Computed values

Calculations on Li3Sm2DyTe6 [#12] with DFT-HSE06 (remark: 4f levels left out) yield a calculated least direct gap of 2.14 eV, a calculated band gap with spin-orbit coupling of 1.15 eV and a calculated least direct gap with spin-orbit coupling of 2.04 eV.

In the lab, Cu2O(SeO3) (P213) shows a band gap of 2.5 eV (cubic chiral, single crystal, 15 K, spectroscopic ellipsometry). With DFT-HSE06, we obtain for cubic Cu2O(SeO3) a calculated least direct gap of 3.64 eV.

Calculations on TlAlO2 [#155] with DFT-HSE06 yield a calculated least direct gap of 3.76 eV, a calculated band gap with spin-orbit coupling of 3.17 eV and a calculated least direct gap with spin-orbit coupling of 3.50 eV.

With DFT-HSE06, we obtain for CaTi(PO4)2 [#164] a calculated least direct gap of 3.92 eV and a calculated band gap with spin-orbit coupling of 3.74 eV.

With DFT-HSE06, we obtain for Bi3IrO7 [#2] a calculated least direct gap of 0.82 eV.

Calculations on Na2Ga2Te3Se [C2] with DFT-HSE06 yield a calculated least direct gap of 2.42 eV, a calculated band gap with spin-orbit coupling of 2.27 eV and a calculated least direct gap with spin-orbit coupling of 2.27 eV.

Calculations on TlF3 [#204] with DFT-HSE06 yield a calculated least direct gap of 3.31 eV, a calculated band gap with spin-orbit coupling of 3.25 eV and a calculated least direct gap with spin-orbit coupling of 3.27 eV.

With revPBE, we obtain for LiZnPO4 [#9] a calculated least direct gap of 4.27 eV.

Calculations on CsBaUO4 [#107] with DFT-HSE06 yield a calculated least direct gap of 3.61 eV.

Calculations on PtGeO4 [#12] with DFT-HSE06 yield a calculated least direct gap of 3.69 eV, a calculated band gap with spin-orbit coupling of 3.60 eV and a calculated least direct gap with spin-orbit coupling of 3.71 eV.

Calculations on V3(PO4)2 [P-1] with DFT-HSE06 yield a calculated least direct gap of 3.26 eV.

Calculations on FrTi2Cl7 [#11] with DFT-HSE06 yield a calculated least direct gap of 2.82 eV and a calculated band gap with spin-orbit coupling of 2.82 eV.